Simulation summary

With r2SCAN, we obtain for YNi$_2$Cu$_{10}$ (Fmmm, No. 69) a states at the Fermi level per eV per atom of its element (Y 4d) of 0.74, a states at the Fermi level per eV per atom of its element (Ni 3d) of 0.82 and a states at the Fermi level per eV per atom of its element (Cu 3d) of 0.13.
Calculations on C12H16Cl2AuN4O8 (P-1) with LDA yield a volume of 9.0 Å³ per atom.
With r2SCAN, we obtain for ScZnGa (P63mc) an energy of formation of -0.62 eV per atom.
With r2SCAN, we obtain for MnCuGa (P6$_3$/mmc, No. 194) an electrons per atom (filled shells, Ga 4p) of 2.9 and a band centre from the Fermi level (filled shells, Ga 4p) of -3.54 eV.
Calculations on Y$_4$NiCu$_3$ (P4/mmm, No. 123) with LDA yield a density of states within about 0.2 eV of the Fermi level of 0.664 states/eV per atom.
Calculations on ScTiRh$_4$Al$_2$ (P4/mmm, No. 123) with r2SCAN (remark: metallic, and in good metals electrons carry most of the heat) yield a bulk over shear modulus of 2.82, a longitudinal sound speed of 5.98 km/s, a transverse sound speed of 2.94 km/s, a mean sound speed of 3.30 km/s, a Debye temperature of 404 K and a minimum lattice thermal conductivity of 1.1 W/(m K).
With r2SCAN, we obtain for Na2C2O4N8·3H2O (C2) an isochoric specific heat at 298 K of 1.11 J/(g K).
With r2SCAN with HSE06 band edges, we obtain for the point defect F$_{O}$ in BaLu$_2$O$_4$ (Pnma, No. 62) (4c site at fractional coordinates (0.39, 0.25, 0.52), growth optimized for forming this defect) (remark: further charges may be stable) a formation energy with Fermi level in mid gap of -0.85 eV.
With r2SCAN+rVV10, we obtain for Mg$_2$Ga$_2$Se$_5$ (P$\bar{3}$m1, No. 164) (for T = 300 K) a frequency below which heat is carried (50%) of 55 cm-1 and a frequency below which heat is carried (90%) of 100 cm-1.
Calculations on MgMnPd$_2$ (P4/mmm, No. 123) with r2SCAN yield a largest spin moment within a sphere of 4.20 μB.
Calculations on CaFe2O4-type NaRh$_2$O$_4$ with r2SCAN yield a volume of 10.5 Å³ per atom. Measurements on it find a volume of 10.51 Å³/atom (diffraction).
Calculations on ErCuAs$_2$ (P4/nmm, No. 129) with r2SCAN yield a permittivity at 633 nm (ε1) of 2.5 and a permittivity at 633 nm (ε2) of 13.
With PBEsol, we obtain for Ta5Nb4 (Fmmm) a density of states within about 0.2 eV of the Fermi level of 1.371 states/eV per atom, a shear modulus (Hill average) of 55.72 GPa, a Young's modulus (Hill average) of 152.7 GPa, a Poisson's ratio (Hill average) of 0.370, a longitudinal speed of sound in a polycrystal of 4.495 km/s and a transverse speed of sound in a polycrystal of 2.041 km/s.
Calculations on a (100)-oriented Ag$_7$In$_3$ surface (C2/m, No. 12) (14.6 Å thick layer) with SevenNet-l3i5 (machine-learned potential) yield a surface energy of 0.58 J/m².
With PBEsol, we obtain for ScInAl2N4 (C2/m) (-0.8% biaxial strain in the (100) plane) a calculated smallest direct gap of 2.014 eV.
With HSE06, we obtain for CsBr$_3$ (Pnma, No. 62) a calculated band gap of 3.27 eV.
With r2SCAN, we obtain for the point defect V$_{N}^{×}$ in cation-ordered orthorhombic ZnTiN$_2$ a change of the net moment by a vacancy of 1 μB.
Calculations on BeMg$_3$Se$_2$Te$_2$ (Pmm2, No. 25) with HSE12s yield a calculated band gap of 2.88 eV.
Calculations on Ba4YZn5 (P4/mmm) with r2SCAN yield a volume of 31.0 Å³ per atom.
Calculations on TiRuPtAl (F-43m) with LDA yield a lowest optical phonon at the zone centre (negative if imaginary) of 133.7 cm⁻¹.
With r2SCAN+rVV10, we obtain for orthorhombic Ca$_2$GeO$_4$(100) with an orthorhombic Mo$_2$C(010) overlayer a shortest distance across of 2.14 Å and an interface dipole of 3.27 eV.
Calculations on a (100)-oriented KCu$_4$S$_3$ surface (P4/mmm, No. 123) (terminated by a half-occupied layer of Cu$_2$S$_2$, with KCu$_2$S beneath) with r2SCAN yield a work function of 5.16 eV.
With r2SCAN, we obtain for Sr$_2$AgIn$_4$Al$_3$ (P$\bar{4}$m2, No. 115) a mean interband ε2 from 800 to 2500 nm of 27.
With r2SCAN+U, we obtain for CoSO$_4$ (Pnma, No. 62) an electron density of states mass of 39 m_e, an effective density of conduction states at 300 K of 6.2e+21 per cm³, a distance to the next conduction band of its spin of 0.00 eV, a hole mass of 7.9 m_e, a hole density of states mass of 15 m_e and an effective density of valence states at 300 K of 1.5e+21 per cm³.